Calculated properties

Crystal	Symmetry	System	Method	Mean atomic volume [Å3/atom]	observed
Ba2 Mn1 O8 P2	C2/m	ε_biax = +0.8% in the (001) plane	HISS	16.5	unstrained Ba2 Mn1 O8 P2 (P21/c): volume = 14.89 Å³/atom (diffraction)